First-principles data

CsCl-type TiOs
functional: r2SCAN
atomic volume: 14.7 A^3/atom
measured: volume = 14.47 Å³/atom (diffraction)

Ba2LuBiO6 [R-3, no. 148], pH: 7
functional: a Pourbaix diagram (r2SCAN, with tabulated energies of ions and oxides)
Pourbaix decomposition energy at pH 7 and 1.23 V: 0.26 eV/atom
proportion of atoms other than O and H forming aqueous or gaseous species at 1.23 V and pH 7: 75 %
volume of O-bearing solid corrosion products normalized to the volume of material consumed (pH 7, 1.23 V): 0.3